Simulation summary

optB86b-vdW gives Al₃In₄N₇ in R3m a computed VBM–CBM gap of 0.48 eV.

r2SCAN + SOC gives Al₄ZnAs₄Se in R3m an intrinsic S at 900 K of -502 uV/K.

r2SCAN+rVV10 gives Cu₂RbBr₃ in Cmcm a computed lowest direct bandgap of 2.13 eV.

revTPSS predicts that NaScSe₂O₆ in Pnma has a computed VBM–CBM gap of 4.02 eV. Experiment gives it an optical gap of 5.5 eV (298 K, UV-vis diffuse reflectance).

PBEsol+SOC gives Hg substituting for Li (next to 6 Cl) in Li4Cl3Br in Pm-3m (1 in 16) a cell spin magnetic moment of 0.999 μ_B, a max. atomic spin moment ms of 0.396 μ_B and a largest orbital moment magnitude on any atom of 0.001 μ_B.

r2SCAN predicts that Mg and Si on each other's sites in MgSiAsP in Cc (charge: 0) has a swap energy ΔE_swap for two nearby atoms of 1.91 eV.

r2SCAN gives Al₃GaV₄ in C2/m a 3p orbital population per Al atom (occupied states) of 2.4 and an occupied Al 3p band centre relative to EF of -3.95 eV.

r2SCAN shifted to the HSE06 gap gives AuNaO in I4/mmm a computed onset–gap separation (E_onset − E_gap) of 0.65 eV, a direct absorption onset at α = 10 μm⁻¹ of 3.79 eV, an absorption coefficient at 589 nm from direct transitions of 0.00 per μm and a limiting efficiency of a 0.5-micrometre-thick solar cell based on the direct absorption spectrum of 5.9 %.